Simulation summary

tetragonal Ta₃Li₄Na₅S₁₂ in I4̄2m was studied in r2SCAN, where its net magnetic moment μ equals 0.00 Bohr magnetons per atom.
Within HSE06, trigonal NaRbTeCl₆ in P312 is found to have a calculated band gap Eg of 3.88 eV.
tetragonal Al₂TeO₆ in P4₂/mnm was studied in HSE06, where its calculated lowest direct bandgap equals 4.29 eV.
Within r2SCAN, orthorhombic Bi₃LiO₄Br₂ in Amm2 is found to have a low-frequency dielectric constant of 24.1.
monoclinic PbNa₅H in C2/m was studied in r2SCAN, where its mean atomic volume equals 25.6 Å^3/atom.
Within HSE06, tetragonal Li₂CsSbS₄ in I4̄2m is found to have a calculated band gap Eg of 3.28 eV.
rock-salt MgS (at 5 GPa) was studied in PBEsol, where its calculated Eg (direct) equals 4.172 eV.
triclinic CrCoF₆ in P1̄ (start: r²SCAN) was studied in G₀W₀@r²SCAN, where its spin splitting of the conduction band edge (r2SCAN+G0W0) equals 3.35 eV and its exchange splitting of the valence band maximum from G₀W₀ on top of r²SCAN equals 1.70 eV.
Within r2SCAN, CuSiBO4 in I-4 is found to have a crystal density of 3.96 g/cm³, an energy relative to the most stable decomposition products of 131 meV/atom and a cohesive energy per atom of 5.94 eV per atom.
fluorite-type CoSi2 in Fm-3m was studied in PET-OMat-S (machine-learned potential), where its lowest ω_opt(Γ) (< 0 if imaginary) equals 318.5 cm-1.
O3-RhNaO₂ was studied in HSE06@PBE, where its calculated Eg (direct) equals 3.219 eV. In experiments on it, the band gap is 1.8 eV (298 K, UV-vis diffuse reflectance).
rhombohedral ReLiO₃ in R3c was studied in r2SCAN, where its smallest eigenvalue of the plasma frequency tensor equals 1.67 eV, its flat-surface solar absorptance equals 49 %, its visible light transmittance of a film 200 nm thick equals 2 %, its optical reflectivity at a wavelength of 633 nm equals 52 %, its plasmonic quality factor −ε1/ε2 at 633 nm equals 0.85 and its polarised reflectance contrast ΔR at 633 nm equals 23 points.
Within TASK, rock-salt BaSe (uniaxially strained by -1.5% along [110], zero transverse strain) (remark: doubtful) is found to have an electron band mass of 0.41 mₑ.
RbAg2CuTe2 in C2/m was studied in r²SCAN+rVV10, where its formation energy per atom equals -0.42 eV per atom.
monoclinic Tl₂PoSe₄ in C2/m was studied in r²SCAN+rVV10, where its crystal density equals 7.44 g/cm³, its energy relative to the most stable decomposition products equals 13 meV/atom and its cohesive energy per atom equals 2.81 eV per atom.
Within r2SCAN, triclinic NiFeSi₂ in P1 is found to have a calculated band gap Eg of 0.00 eV.